Simulation summary

When a Mn-for-Ga substitution (Mn_Ga) in GaInZnO₄ in R3m is calculated with HSE06 (remark: further charges may be stable), the zero-phonon line (ZPL) for electron capture at q = +1 is 2.64 eV, the reorganisation energy λ for electron capture by a centre of charge +1 is 1.14 eV, the avg. phonon energy (e⁻ capture at q = +1) is 79 meV, the Huang–Rhys factor (lower bound) for electron capture in the +1 charge state is 14.4, the classical barrier for nonradiative electron capture in the +1 charge state is 0.50 eV and the peak emission energy E_em for electron capture at charge +1 (if radiative) is 1.50 eV.
We ran r2SCAN+rVV10 on PaRbAs₂ in R-3m and found that its electric field gradient V_zz at As is 4.48 ×10²¹ V/m², its η_Q(As) is 0.00, its absolute value of eQV_zz/h at the arsenic nucleus is 33.7 MHz and its max. NQR freq. (As) is 16.8 MHz.
When the (112) Fe₂MoB₄ surface in Immm (top layer B, then FeB) is calculated with r2SCAN, the surface energy σ is 2.02 J m-2.
We ran r2SCAN+rVV10 on Bi₂AuY in I4/mmm and found that its electric field gradient V_zz at Y is -0.55 ×10²¹ V/m² and its η_Q(Y) is 0.00.
We ran r2SCAN on Bi4(BO3)4(O2) in P-1 and found that its magnetic polarization J is 0.072 T.
We ran r2SCAN on SnAlGa₆ in P4/mmm and found that its reflectivity at 450 nm is 91 %, its reflectivity at 550 nm is 91 %, its reflectivity at 633 nm is 91 % and its reflectivity at 650 nm is 91 %.
We ran strained cells' levels (r2SCAN, without spin-orbit coupling) on Si₄₁C₃₉ in P-4 (temperature: 900, bands: hse06, carriers: holes, doping: 19) and found that its hole deformation potential Ξ_h is 2.6 eV.
When SnMgDy in I4/mmm is calculated with r2SCAN, the C11 is 115 GPa, the C12 is 53.3 GPa, the C13 is 22.4 GPa, the C33 is 136 GPa, the C44 is 32.8 GPa and the C66 is 71.5 GPa.
When In₂BiLaO₆ in Pmn2₁ is calculated with PBEsol, the a-axis lattice constant is 8.164 Å, the unit-cell edge length b is 6.003 Å, the lattice constant c is 5.630 Å, the theoretical density is 8.106 g/cm³, the mean nearest-neighbour distance is 2.187 Å and the smallest first-neighbour distance of oxygen is 2.142 Å.
We ran r2SCAN on alpha-PbO2-type ZnF₂ and found that its b-axis hole mass m_h,b is 3.0 m_e, its a-axis hole effective mass is 5.0 m_e and its c-axis hole mass m_h,c is 9.0 m_e.
We ran r2SCAN+U on LaMo₃B₄O₁₂ in R32 and found that its T_CW is -52 K.
We ran r2SCAN on SmRuSi in P4/nmm and found that its u_rms,∥c(Sm, 298 K) is 0.084 Å, its rms displacement of Sm perpendicular to c at 298 K is 0.088 Å, its u_rms,∥c(Ru, 298 K) is 0.097 Å, its rms displacement of Ru perpendicular to c at 298 K is 0.060 Å, its u_rms,∥c(Si, 298 K) is 0.093 Å and its rms displacement of Si perpendicular to c at 298 K is 0.075 Å.
When InCu₃Sr₂Ge₄ in P-4m2 is calculated with r2SCAN, the E_f is -0.37 eV per atom.
We ran r2SCAN with HSE06 band edges on a Zr-on-Ca antisite (Zr_Ca) in Zr₂CaTeO₈ in Cmmm (remark: further charges may be stable) and found that its 300 K emission peak width (FWHM) for capture of a VBM hole by the 0 charge state is 0.66 eV.
We ran r2SCAN on GaMgCaBa in F-43m and found that its Ba 5d partial density of states at the Fermi level per eV per Ba atom is 0.75, its Ca 3d partial density of states at the Fermi level per eV per Ca atom is 0.57, its Ga 4s partial density of states at the Fermi level per eV per Ga atom is 0.035 and its Ga 4p partial density of states at the Fermi level per eV per Ga atom is 1.26.
When NaYbMnO3 in Cmcm is calculated with r2SCAN+U, the calculated E_gap is 0.79 eV.
When an O-for-P substitution (O_P) in ordered CdSiAs₀.₅P₁.₅ in C2 (4c site (0.25, 0.24, 0.3), most favorable growth conditions for this defect) is calculated with r2SCAN with HSE06 band edges, the formation energy at the VBM for charge state +1 is 1.06 eV, the formation energy at the VBM for charge state 0 is 2.65 eV, the formation energy at the VBM for charge state -1 is 4.01 eV, the formation energy at the VBM for charge state -2 is 6.22 eV and the formation energy at the VBM for charge state -3 is 8.37 eV.
We ran r2SCAN shifted to the HSE06 gap on V₂EuCa₂O₈ in R-3m and found that its calculated absorption onset energy minus bandgap is 0.00 eV, its absorption threshold for vertical transitions at α = 10 μm⁻¹ is 1.48 eV and its ideal PCE at 0.5 μm absorber thickness (direct transitions only) is 26.4 %.
We ran r2SCAN with spin–orbit coupling on IrNi₄Ta in F-43m and found that its spin magnetization μ₀M is 0.28 T.
When a self-localized electron in PdRb₂F₆ in Fm-3m is calculated with r2SCAN, the energy gain of the trapped state over the delocalized state is 1.33 eV, the level depth from the CBM (E_CBM − E) is 2.80 eV and the strain energy of the distorted lattice is 1.47 eV.
We ran r2SCAN+rVV10 on C30H35N3O4 in P1 and found that its effective mass of electrons at an angle of 7° to the crystallographic a axis is 4.2 m_e, its effective mass of electrons (9° from the normal to the a–c plane) is 7.8 m_e and its conduction-band effective mass at 6° from the c axis is 26 m_e.
We ran r2SCAN on K₂CaTe₂O₆ in R-3m and found that its calculated E_gap is 4.07 eV.
We ran r2SCAN on TiLi₂RbCsSe₄ in P2 and found that its directional harmonic mean hole mass ⟨1/m_h*⟩⁻¹ is 1.019 m_e.
We ran HSE06 on the (10-10) surface of SrAs2O6 in P63/mcm (ending in half a plane of SrO2 over As, from the bulk band edges) and found that its E_vac − E_VBM is 8.26 eV.
We ran r2SCAN+rVV10 on Sc₃Se₄ in R-3m and found that its (ρλ)_max (worst transport axis) is 427 ×10⁻¹⁶ Ω m².
When Sn₂KBr₆ in C2/m is calculated with r2SCAN+rVV10, the NN Sn–Br separation is 2.62 Å and the NN K–Br separation is 3.25 Å.
When ordered Ba₀.₇₅Ca₀.₂₅F₂ in I4/mmm is calculated with r2SCAN, the u_rms,∥c(Ba, 298 K) is 0.090 Å, the rms displacement of Ba perpendicular to c at 298 K is 0.089 Å, the u_rms,∥c(Ca, 298 K) is 0.095 Å, the rms displacement of Ca perpendicular to c at 298 K is 0.095 Å, the u_rms,∥c(F, 298 K) is 0.114 Å and the rms displacement of F perpendicular to c at 298 K is 0.114 Å.
When ordered Zr₂.₅Ti₂.₅Ge₃ in Amm2 is calculated with r2SCAN, the g(E_F) is 0.49 per eV per atom.
When PdRhLaSbAs in P4/nmm is calculated with r2SCAN, the E_f is -1.08 eV per atom.
When TaBF₈ in C2/m is calculated with r2SCAN, the V/N is 15.8 Å3/atom.
In the lab, Ru4EuSb12 (Im-3) shows a saturation moment per atom of 0.4294 μB (1.8 K, magnetisation). We ran LAK on filled skutterudite Ru₄EuSb₁₂ and found that its net magnetic moment μ is 0.35 Bohr magnetons per atom.
We ran r2SCAN on Al₂ZnSc in Ama2 and found that its g(E_F) is 0.35 per eV per atom.